DFT results

Compound & Symmetry & Case & Functional & Remark & Result & experiment \\
\hline
Rh6Al2B & Fm-3m & - & r2SCAN meta-GGA & - & ε$_{2}$^inter(0.5 eV) 75; ε$_{2}$^inter(0.75 eV) 52; ε$_{2}$^inter(1 eV) 40; ε$_{2}$^inter(1.25 eV) 26; ε$_{2}$^inter(1.5 eV) 25; ε$_{2}$^inter(2 eV) 34 & - \\
Ba$_{3}$Zn$_{2}$Sb$_{2}$As$_{2}$ & C2/m & - & r²SCAN+rVV10 & - & V$_{zz}$ at the Zn nucleus 1.82 ×10²¹ V/m²; Zn-site field-gradient asymmetry parameter 0.40; absolute value of eQV_zz/h at the zinc nucleus 5.36 MHz; highest Zn NQR frequency 1.56 MHz; V$_{zz}$ at the Sb nucleus 36.0 ×10²¹ V/m²; Sb-site field-gradient asymmetry parameter 0.52 & - \\
vacancy-ordered double perovskite cesium hexaiodotellurate & - & electrons & HSE06+SOC & - & Seebeck coefficient (1e+18 cm⁻³ doping, 900 K) -598 μV K⁻¹; Seebeck coefficient (1e+19 cm⁻³ doping, 900 K) -400 μV K⁻¹; Seebeck coefficient (1e+20 cm⁻³ doping, 900 K) -210 μV K⁻¹; Seebeck coefficient (1e+21 cm⁻³ doping, 900 K) -51 μV K⁻¹ & - \\
YScO$_{2}$Se & P2$_{1}$/m & Se monovacancy (V$_{\mathrm{Se}}$) & r²SCAN with HSE06 band edges & further charges may be stable & 0–0 transition energy for electron capture starting from charge state +2 1.65 eV; Franck–Condon relaxation energy on electron trapping by the +2 charge state 0.60 eV; avg. phonon energy (e⁻ capture at q = +2) 37 meV; S (Huang–Rhys, lower bound) for e⁻ capture at q = +2 16.3; classical barrier for electron capture by multiphonon emission at a center of charge +2 0.46 eV; emission peak energy for radiative electron capture in charge state +2 1.05 eV & - \\
V$_{2}$Pd & Fmmm & - & HSE12s & - & calculated energy band gap 0.00 eV & - \\
LaFe3(BO3)4 & R32 & - & r²SCAN+U & - & volume 10.3 Å³/atom & volume 10.09 Å³/atom (diffraction) \\
Mg$_{2}$Cd$_{2}$TeSe$_{3}$ & C2 & Li substituting for Mg (Li$_{\mathrm{Mg}}$) & r²SCAN+rVV10 with HSE06 band edges & further charges may be stable & 0–0 transition energy for electron capture starting from charge state 0 1.70 eV; Franck–Condon relaxation energy on electron trapping by the 0 charge state 0.47 eV; avg. phonon energy (e⁻ capture at q = 0) 22 meV; S (Huang–Rhys, lower bound) for e⁻ capture at q = 0 21.2; classical barrier for electron capture by multiphonon emission at a center of charge 0 0.80 eV; emission peak energy for radiative electron capture in charge state 0 1.23 eV & - \\
Sb(0001)/molybdenum disilicide-type MoSi$_{2}$(101) stack & - & - & r²SCAN+rVV10 & - & work of separation W$_{sep}$ 0.93 J m⁻²; Young's contact angle 0 °; equilibrium interfacial distance d$_{0}$ 2.13 Å & - \\
SrGa$_{2}$Te$_{4}$ & I422 & - & r²SCAN+rVV10 and r²SCAN & signs depend on the cell's orientation & piezoelectric constant e$_{14}$ -0.09 C/m² & - \\
Sc$_{5}$Sb$_{4}$Se & Immm & lattice parameters set to Sc$_{5}$Sb$_{4}$S values & mBEEF & - & calculated energy band gap 0.00 eV & - \\
vertical PtSeS/PtS$_{2}$ heterostructure of monolayers & - & - & r²SCAN+rVV10 & - & areal binding energy 14.89 meV/Å²; interlayer distance d 3.296 Å; interlayer dipole step 0.026 eV & - \\
Ru$_{3}$Rh & Imm2 & - & DFT (PBEsol) & - & lowest zone-center optical phonon frequency (negative if imaginary) 139.9 cm-1 & - \\
C20H18FeO & P21 & - & r²SCAN+rVV10 & - & volume 9.0 Å³/atom & - \\
Cu2InGaSe4 & I-42m & - & r²SCAN+SOC & - & volume 23.1 Å³/atom & - \\
Y$_{5}$FeAu$_{2}$ & Pbam & - & r2SCAN meta-GGA & - & electronic density of states N(E$_{F}$) with SO coupling 0.81 per eV per atom & - \\
C10H12N2O5 & P21 & - & r²SCAN+rVV10 & - & energy above the hull (EAH) 202 meV/atom; cohesive energy 4.86 eV atom⁻¹; density 1.71 g/cm^3 & - \\